{"formula": "gamma-selenium(IV) oxide (010) surface", "sg": "Pmc2_1", "case": "outermost layer O, subsurface SeO (out of SeO3), 2 O (out of SeO3), Se, O, Se, 2 O and SeO", "xc": "r2SCAN+rVV10", "outer atoms move out from slab middle (O) [Å]": 0.02}
{"formula": "Gd3FeO6", "sg": "Cmc21", "xc": "r2SCAN, with HSE06's ε∞", "highest vibration at Γ, with the longitudinal shift [cm⁻¹]": 670}
{"formula": "tetragonal NiCu2Al", "sg": "I-4m2", "xc": "WC", "remark": "doubtful: it includes the strain energy of another functional's geometry", "formation energy [eV per atom]": -0.3}
{"formula": "Hf2ZrNb", "sg": "P4/mmm", "xc": "r²SCAN", "formation energy [eV per atom]": 0.1}
{"formula": "tetragonal La4CuMn3P3O4Te", "sg": "P4/nmm", "xc": "r²SCAN", "density [g/cm³]": 5.90, "energy above competing phases [meV/atom]": 27, "cohesive energy [eV/atom]": 5.51}
{"formula": "MoIr3–AlGaN2(0001) interface", "xc": "r²SCAN", "interface energy [J/m²]": 1.70}
{"formula": "NbIr–3C-SiC(110) interface", "xc": "r²SCAN", "interface energy [J/m²]": 2.09}
{"formula": "amorphous O66.67Si16.67Zr16.67", "case": "point defect Fe_Si, averaged over sites", "xc": "r²SCAN", "remark": "the same calculation in HSE06 failed its lab check; a learned potential made the glass", "transition level above valence band (+1/0) [eV]": 0.31, "transition level above valence band (0/-1) [eV]": 1.20, "transition level above valence band (-1/-2) [eV]": 3.16, "transition level above valence band (-2/-3) [eV]": 4.64, "transition level above valence band (+1/-1) [eV]": 0.76}
{"formula": "tetragonal SrCoSi", "sg": "P4/nmm", "xc": "TPSS", "density of states within about 0.2 eV of the Fermi level [states/eV per atom]": 0.575}
{"formula": "delafossite LaCuO2", "sg": "R-3m", "case": "temperature: 300", "xc": "r²SCAN", "lattice thermal conductivity in its best direction at 300 K by the Boltzmann equation in r2SCAN [W/(m K)]": 20.03, "mean lattice thermal conductivity with one isotope of each element at 300 K by the Boltzmann equation in r2SCAN [W/(m K)]": 15.02, "share of the heat-carrying phonons' scattering that is by four-phonon collisions at 300 K by the Boltzmann equation in r2SCAN [%]": 18.8, "free path beyond which half of the heat is carried at 300 K by the Boltzmann equation in r2SCAN [nm]": 172.4, "lattice thermal conductivity along a at 300 K by the Boltzmann equation in r2SCAN [W/(m K)]": 12.43, "lattice thermal conductivity along b at 300 K by the Boltzmann equation in r2SCAN [W/(m K)]": 12.43}
{"formula": "γ-indium monoselenide", "sg": "R3m", "xc": "mTASK", "theoretical smallest direct gap [eV]": 1.640, "experimental value": "smallest direct gap = 1.35 eV (rhombohedral)"}
{"formula": "monoclinic C5H3NO5", "sg": "C2/c", "xc": "r2SCAN+rVV10", "distance to the next valence band [eV]": 0.00}
{"formula": "rhombohedral GaAl3N4", "sg": "R3m", "case": "-2% (0001) biaxial strain", "xc": "RS-DDH", "theoretical band gap [eV]": 4.6, "experimental value": "Al0.75Ga0.25N (alloy, wurtzite, P63mc): band gap = 5.25 eV (film, 300 K, deep-UV photoluminescence)"}
{"formula": "LaAuOSe", "sg": "P21", "xc": "r2SCAN+rVV10", "electron density of states mass [m_e]": 1.4, "effective density of conduction states at 300 K [per cm³]": 4.1e+19, "distance to the next conduction band [eV]": 0.04, "hole mass [m_e]": 1.2, "hole density of states mass [m_e]": 2.7, "effective density of valence states at 300 K [per cm³]": 1.1e+20}
{"formula": "scheelite strontium tungstate", "sg": "I4_1/a", "case": "at T = 600 K", "xc": "r²SCAN", "cubic forces at classical thermal displacements percent of harmonic": 20, "four phonon percent of heat carrying phonons scattering": 12, "tunnelling percent of conductivity": 21}
{"formula": "triclinic FePd2Au3", "sg": "P-1", "xc": "r²SCAN", "states at the Fermi level per eV per atom of its element (Fe 3d)": 0.93, "states at the Fermi level per eV per atom of its element (Pd 4d)": 0.29, "states at the Fermi level per eV per atom of its element (Au 5d)": 0.11}
{"formula": "Nb2Ir2InSb", "sg": "I-42d", "case": "(101) surface, ending in NbSb over Ir, from the bulk band edges", "xc": "HSE", "surface ionization energy [eV]": 4.5}
{"formula": "monoclinic V2O3(SeO4)2", "sg": "C2/c", "case": "negative charge carriers (e⁻)", "xc": "HSE06 with spin–orbit coupling", "Seebeck coefficient at 900 K (doping 1e+18 per cm³) [μV/K]": -758, "Seebeck coefficient at 900 K (doping 1e+19 per cm³) [μV/K]": -560, "Seebeck coefficient at 900 K (doping 1e+20 per cm³) [μV/K]": -362, "Seebeck coefficient at 900 K (doping 1e+21 per cm³) [μV/K]": -164}
{"formula": "tetragonal La2Rh3SnGe4", "sg": "P-4m2", "xc": "r²SCAN", "colour CIELAB (L*)": 75, "colour CIELAB (a*)": 1, "colour CIELAB (b*)": 2, "colour CIELAB (C*)": 2}
{"formula": "ScNi4Sn", "sg": "F-43m", "xc": "r²SCAN", "wavelength (dip in reflectance) [nm]": 460, "reflectance (dip in reflectance) [%]": 51}
{"formula": "monoclinic La2AcPuO8", "sg": "P2/m", "xc": "r²SCAN", "hole mass (at 2° from the normal to the ab plane) [m_e]": 0.71, "hole mass (at 2° from a) [m_e]": 8.8, "hole mass (along b) [m_e]": 19}
{"formula": "monoclinic KZnSbS3", "sg": "P2_1/m", "xc": "r2SCAN+rVV10", "distance to the next valence band [eV]": 0.06}
{"formula": "monoclinic MgHgSe2", "sg": "C2/m", "xc": "r2SCAN+rVV10 shifted to the HSE06 gap", "refractive index at 589 nm (along b)": 2.69, "refractive index at 589 nm (at 30° from a)": 2.74, "refractive index at 589 nm (at 25° from c)": 3.62}
{"formula": "monoclinic KCrUO6(NO3)", "sg": "P2_1/c", "xc": "r²SCAN", "electrons per atom (filled shells, K 3p)": 6.0, "band centre from the valence band top (filled shells, K 3p) [eV]": -10.70, "electrons per atom (filled shells, Cr 3d)": 3.9, "band centre from the valence band top (filled shells, Cr 3d) [eV]": -3.73, "electrons per atom (filled shells, U 6d)": 1.6, "band centre from the valence band top (filled shells, U 6d) [eV]": -3.07}